Calculated properties

hexagonal Mn3Si (space group P63/mmc, no. 194), with the lattice vectors of Mn3Ge by PBEsol+DMFT => Sommerfeld coefficient γ 67.00 mJ/(mol K²) [observed: Mn3Si (Fm-3m): Sommerfeld coefficient 68.8 mJ/(mol K²) (roughly, at low temperatures, from the heat capacity, on a polycrystal)]
rhombohedral AlZn8Ca3 (space group R3m, no. 160) by r2SCAN meta-GGA => energy above the convex hull 105 meV atom⁻¹, energy of cohesion 2.00 eV/atom, density of states at the Fermi energy 0.39 per eV per atom, bare linear specific-heat coefficient γb 10.9 mJ/(mol K²), density ρ 5.03 g/cm^3
hexagonal Al9Ni2Sr (space group P6/mmm, no. 191) by r2SCAN meta-GGA => energy above the convex hull 0.0 meV atom⁻¹, energy of cohesion 4.00 eV/atom, density of states at the Fermi energy 0.30 per eV per atom, bare linear specific-heat coefficient γb 8.5 mJ/(mol K²), density ρ 3.54 g/cm^3
rhombohedral SmOF by r2SCAN meta-GGA => molar heat capacity at constant volume at 50 K 10.2 J/(mol K), molar heat capacity at constant volume at 100 K 29.1 J/(mol K), molar heat capacity at constant volume at 200 K 53.1 J/(mol K), molar heat capacity at constant volume at 298 K 63.0 J/(mol K), molar heat capacity at constant volume at 600 K 71.4 J/(mol K), molar heat capacity at constant volume at 1000 K 73.5 J/(mol K)